Simulation summary

| Formula | Symmetry | System | Theory | Remark | Volume per atom [Å³ per atom] | measured |
|---|---|---|---|---|---|---|
| La4CoBi2 | I4/mmm | - | r²SCAN+rVV10 | - | 31.7 | - |
| Na2CeCuF8 (sodium cerium copper fluoride) | P-1 | - | r²SCAN+U | - | 13.4 | - |
| FePdPtScO6 | Cccm | - | r²SCAN+U | - | 11.2 | - |
| HgP2 (mercury phosphide) | P6_3/mmc | (0001) in-plane biaxial strain of +2% | HSE06+D3 | - | 23.4 | - |
| RbSrNbS4 | P21/m | - | r²SCAN+rVV10 | - | 29.3 | - |
| EuGeSbO6 | P312 | - | r2SCAN | - | 12.6 | - |
| PbMgS2 (lead magnesium sulfide) | P3m1 | P = 4 GPa | optB86b-vdW | - | 25.8 | - |
| HfTaF6 (hafnium tantalum fluoride) | Fm-3m | - | vdW-DF3-opt2 | doubtful: a missing or small moment may come from starting with too little spin, or none | 17.6 | - |
| Cs2ScBiTe4 (cesium scandium bismuth telluride) | P2/m | - | HSE06 | - | 38.6 | - |
| BaTiF6 | R-3m | - | r2SCAN | - | 14.3 | - |
| Y2Sc2AlN5 | C2/m | - | PBEsol | - | 11.9 | - |
| CaRuCuSi2 (calcium ruthenium copper silicide) | I-4m2 | (001) in-plane biaxial strain of -1% | r2SCAN | - | 16.2 | - |
| silver metasilicate | Cmc2_1 | - | r2SCAN | - | 13.4 | Ag2SiO3 (P212121): volume = 13.35 Å³/atom (diffraction) |
| InGaY2N4 | R3m | +3.6% uniaxial strain along [11-20] | PET-OMAD-S+D3(BJ) (machine-learned potential) | - | 15.5 | - |
| CaHfIrAl intermetallic | F-43m | - | PET-OMat-S (machine-learned potential) | - | 18.2 | - |
| NiRh2ZnC (nickel rhodium zinc carbide) | P4/mmm | - | r2SCAN | - | 12.0 | - |